r2SCAN run on BeGeRu (Pnma, #62) finished: calculated band gap = 0.00 eV
r²SCAN+U run on MnO4Pt (I41md, #109), element: Mn finished: main component Vzz of the manganese EFG tensor = 2.47 10²¹ V/m², asymmetry parameter of the electric field gradient at the manganese site = 0.19, ⁵⁵Mn quadrupolar coupling constant CQ = 19.73 MHz, highest ⁵⁵Mn NQR frequency = 5.88 MHz
PBEsol+DMFT at 1200 K with a fixed double counting run on CoGaRh2 (Fm-3m, #225), double counting: fixed, kelvin: 1200 finished: magnetic-ion share of the DMFT DOS at the gap edge where that share is smaller (0 if gapless or if a wide band sets the gap) = 0.0 %
r2SCAN run on ScV2B4 (Immm) finished: total magnetic moment per atom = 0.00 μB per atom
r²SCAN+rVV10 run on Ba2Br2Cu3O4 (C2/m, #12) (remark: the magnetic order is undecided) finished: total magnetic moment per atom = 0.09 μB per atom
a learned potential, quasi-harmonic to first order, on a structure that the potential relaxed and DFT didn't run on Sn4Zr5 (P63/mcm, #193) finished: mean linear thermal expansivity at 300 K calculated with a machine-learned force field (MLFF) = 9.8 ×10⁻⁶ K⁻¹, mean αL (ML potential, 300–1000 K) = 10.1 ×10⁻⁶ K⁻¹, mean Grüneisen constant at 300 K using a machine-learned force field = 1.83, thermal pressure coefficient at 300 K from a machine-learning potential = 3.33 MPa/K, MLIP-predicted coefficient of thermal expansion αa at 300 K = 9.5 ×10⁻⁶ K⁻¹, MLIP-predicted axial thermal expansion coefficient αb at 300 K = 9.5 ×10⁻⁶ K⁻¹
MACE-MPA-0 (machine-learned potential) run on Rh (Fm-3m, #225) finished: mean atomic volume = 14.1 A^3/atom; vs measured: volume 13.75 Å³/atom (diffraction)
HSE06 run on F6GeLi2 (P321, #150) finished: calculated Eg (direct) = 9.09 eV
r²SCAN+rVV10 run on In2ScSn4Th (P4/mmm, #123) finished: density = 8.22 g cm⁻³, energy relative to the most stable decomposition products = 39 meV atom⁻¹, atomization energy per atom = 4.12 eV/atom, total DOS at the Fermi energy = 0.49 per eV per atom
r²SCAN+rVV10 run on Cl7Mo2Tl (P-1, #2) finished: maximum local magnetic moment = 1.57 Bohr magnetons, net magnetization = 0.00 T
r2SCAN run on NaBe2(BO3)F2 (R32) finished: mean atomic volume = 10.1 A^3/atom; vs measured: NaBe2(BO3)F2 (C2): volume 10.66 Å³/atom (diffraction)
PBE run on As2Ga3P (Imm2, #44) finished: calculated band gap = 0.91 eV
PBEsol with the coupling to phonons run on PdSeTe (P3m1, #156) finished: electronic specific heat coefficient γ = 4.96 mJ/(mol K²)
r2SCAN run on hexagonal Mn2P (remark: the magnetic order is undecided) finished: total magnetic moment per atom = 1.37 μB per atom
PBEsol run on B2 AgMg (Pm-3m, #221), at 5 GPa finished: mean atomic volume = 16.7 A^3/atom; vs measured: AgMg (Pm-3m) at ambient pressure: volume 16.85 Å³/atom (diffraction)
LAK run on Al2C2Ca (P-3m1, #164) finished: formation energy from the elements = -0.34 eV/atom